Experiment gives CsPb2Br5 (I4/mcm) a = 8.476, c = 15.197 Å (powder XRD). According to revPBE, tetragonal CsPb2Br5 (I4/mcm, No. 140) has a length of lattice vector a of 8.839 angstrom and a c of 16.951 angstrom.